First-principles data

formula  space group  system  theory  remark  result  measured
hexagonal Cu2 V1  P6/mmm, #191  -  r2SCAN + spin-orbit coupling  -  m_L(V) with spins along the c direction -0.012 μ_B; V orbital moment for magnetization along the a axis -0.008 μ_B  -
monoclinic Mn1 Ni1 P4  P2/m, #10  -  AM05  -  computed bandgap 0.00 eV  -
Sc2Pd3Al  P-3m1  -  r²SCAN  -  imaginary part of the interband dielectric function at 0.5 eV 89; imaginary part of the interband dielectric function at 0.75 eV 46; imaginary part of the interband dielectric function at 1 eV 30; imaginary part of the interband dielectric function at 1.25 eV 16; imaginary part of the interband dielectric function at 1.5 eV 9.6; imaginary part of the interband dielectric function at 2 eV 5.0  -
orthorhombic Cd1 Ge1 Sr1  Pnma, #62  p-type transport  r2SCAN + spin-orbit coupling  The undoped crystal's own electrons and holes change the coefficient by 10 μV/K or more up to 10²⁰ per cm³ at 300 K, up to 10²⁰ at 600 K and up to 10²¹ at 900 K, and the second set's often at heavier doping and lower temperature too. Those values, of which some even have their sign reversed, hang on the overlap, and on giving electrons and holes the same relaxation time. r2SCAN can close a real gap. HSE06 gives these bands no gap  peak thermoelectric power factor per relaxation time at 300 K 2.8 ×10¹⁰ W/(m K² s); peak thermoelectric power factor per relaxation time at 600 K 8.2 ×10¹⁰ W/(m K² s); peak thermoelectric power factor per relaxation time at 900 K 15 ×10¹⁰ W/(m K² s)  -
monoclinic Ga2O3  -  O–O complex (O_i–O_i)  HSE  O_i–O_i(-4) may not be converged  (2-/4-) thermodynamic transition level above the valence band edge 3.87 eV; (2-/4-) thermodynamic transition level below the conduction band edge 0.31 eV  -
monoclinic Ba1 In1 La1 Se4  P2_1/m, #11  -  r2SCAN+rVV10  -  mean Bader basin volume V_Bader of Ba 28.1 Å3; mean Bader basin volume V_Bader of La 22.7 Å3; mean Bader basin volume V_Bader of In 18.8 Å3; mean Bader basin volume V_Bader of Se 35.9 Å3  -
trigonal H6 Ir1 Li1 Rb2  P-3m1, #164  -  GGA-PBEsol  -  B_0 17 GPa  -
rhombohedral Au1 Bi6 O12  R-3, #148  -  r²SCAN  -  plasma frequency 0.79 eV; √⟨v_F²⟩ 0.96 ×10⁵ m/s; bulk resistivity × electron mean free path 82.0 ×10⁻¹⁶ Ω m²; lowest free-carrier plasma energy 0.76 eV; maximum plasma energy ħω_p 0.81 eV; product of resistivity and electron mean free path along the most favourable axis 79.4 ×10⁻¹⁶ Ω m²  -
P63/mmc Mg(0001) on Immm Nb3B4(101), fit 4  -  -  r2SCAN+rVV10  -  ideal work of separation 2.85 J/m^2; shortest film–substrate distance 2.43 Å; ΔΦ (Mg relative to Nb3B4) -0.839 eV  -
CdZnS2  P-4m2  S on Zn's site, in the growth that favours it most  r2SCAN with HSE06 band edges  -  midgap formation energy 2.05 eV  -
NbSe2  P63mc  -1% uniaxial strain along [11-20]  r2SCAN+D3(BJ)  -  mean atomic volume 21.7 Å^3/atom  unstrained NbSe2 (P-6m2): volume 22.24 Å³/atom (diffraction)
orthorhombic Ge4 La2 Mn1  Amm2, #38  -  r²SCAN  -  lanthanum 5d density of states at the Fermi energy per eV per lanthanum atom 0.38; lanthanum 4f density of states at the Fermi energy per eV per lanthanum atom 0.080; manganese 3d density of states at the Fermi energy per eV per manganese atom 0.50; germanium 4s density of states at the Fermi energy per eV per germanium atom 0.022; germanium 4p density of states at the Fermi energy per eV per germanium atom 0.24  -
tetragonal Pt4 Sb1 Sr2 Zn3  P-4m2, #115  -  r²SCAN  -  mean atomic volume 20.3 Å^3/atom  -
tetragonal Cd1 Ge1 In2 N4  I-42m, #121  -  r²SCAN  -  stiffness coefficient c11 211 GPa; stiffness coefficient c12 122 GPa; stiffness coefficient c13 128 GPa; stiffness coefficient c33 178 GPa; stiffness coefficient c44 95.0 GPa; stiffness coefficient c66 88.3 GPa  -
rhombohedral As2 Cd1 Ge2  R-3m, #166  -  LDA  without LO-TO splitting  ω_max(Γ) 211 cm⁻¹  -
tetragonal Au4 Ta3  I4/mmm, #139  -  GGA-PBEsol  -  shear modulus μ 67 GPa; Young's modulus 182 GPa  -